Simulation summary

- PdCa5O6 (No. 12): DFT-r2SCAN heat of formation -2.72 eV per atom
- TaCr2C2 (R-3m): MACE-MPA-0 (machine-learned potential) heat of formation -0.26 eV per atom
- orthorhombic platinum monogermanide: PET-MAD (a learned potential that was trained on r2SCAN), at its own relaxed structure and not DFT's heat of formation -0.46 eV per atom; vs measured: formation enthalpy = -90.79 kJ/mol, or -0.4705 eV/atom (direct synthesis calorimetry)
- alpha-ThSi2-type lanthanum disilicide: RPBE heat of formation -0.64 eV per atom; vs measured: formation enthalpy = -0.642 eV/atom (298 K)